First-principles data

r²SCAN run on calcium actinium iridium oxide CaAc₂IrO₆ (P2₁/c) finished: Js = 0.081 T
r²SCAN run on calcium magnesium gallium nitride CaMg₂Ga₂N₄ (Cm) (remark: without LO-TO splitting) finished: highest-frequency Γ mode without LO–TO splitting = 750 cm-1
HSE run on Ba4PBiS (I4mm) finished: V/N = 41.6 A^3/atom
r²SCAN+rVV10 run on C₈H₂₄Ge₄MnN₂S₁₀ (I4̄) finished: formation energy relative to the convex hull = 52 meV per atom, cohesive energy of the solid = 3.91 eV atom⁻¹, mass per unit volume = 2.15 g/cc
r²SCAN run on lanthanum gallium oxide LaGaO₃ (P4/mbm) finished: modulus of rigidity = 103 GPa, Young's modulus = 263 GPa, Poisson ratio = 0.27, mass per unit volume = 7.25 g/cc, hydrostatic bulk modulus = 193 GPa, A^U = 0.10; vs measured: LaGaO3 (Pnma): bulk modulus 172 GPa (isothermal equation of state from diffraction to 2.2 GPa); LaGaO3 (perovskite, Pnma): density 7.208 g/cm³ (from unit-cell volume)
r²SCAN+rVV10 run on AgCuZnSnTe4 (I-4) (remark: may be too low, without LO-TO splitting) finished: upper limit of the phonon spectrum = 199 cm-1
GGA-PBEsol run on Cd-Al compound Cd₂Al (P6̄2m) finished: V/N = 20.3 A^3/atom
r²SCAN+rVV10 and r²SCAN run on CuInTeS (Cc) (remark: signs depend on the cell's orientation) finished: piezoelectric modulus d31 = 2.3 pC/N, piezoelectric modulus d32 = -2.6 pC/N, piezoelectric modulus d33 = 0.3 pC/N, piezoelectric modulus d35 = -0.4 pC/N
r²SCAN+rVV10 run on HgAuAsS₃ (Cc) finished: Hg 5d electron count per atom (filled states) = 9.9, normalized first moment of the occupied Hg 5d projected density of states about the VBM = -6.87 eV, Au 5d electron count per atom (filled states) = 9.6, normalized first moment of the occupied Au 5d projected density of states about the VBM = -3.08 eV, As 4s electron count per atom (filled states) = 1.8, normalized first moment of the occupied As 4s projected density of states about the VBM = -10.56 eV
r²SCAN run on RbZn(HSeO3)2Cl (P2/c) finished: selenium electric field gradient (Vzz) = -39.0 ×10²¹ V/m², Se quadrupolar asymmetry parameter ηQ = 0.33, chlorine electric field gradient (Vzz) = 9.26 ×10²¹ V/m², Cl quadrupolar asymmetry parameter ηQ = 0.18, magnitude of e²qQ/h at the Cl site = 18.3 MHz, highest pure quadrupole resonance frequency of chlorine = 9.20 MHz
r²SCAN run on LiCe₂HO₃ (Immm) finished: net magnetization = 0.29 μB per atom
r²SCAN run on magnesium gallium sulfide Mg₃Ga₂S₆ (R3) finished: Kurtz–Perry effective second-harmonic generation coefficient dKP = 6.57 pm/V, largest nonlinear optical coefficient d with fundamental and second harmonic polarised in the same direction = 9.77 pm/V, Miller's delta = 0.171 pm/V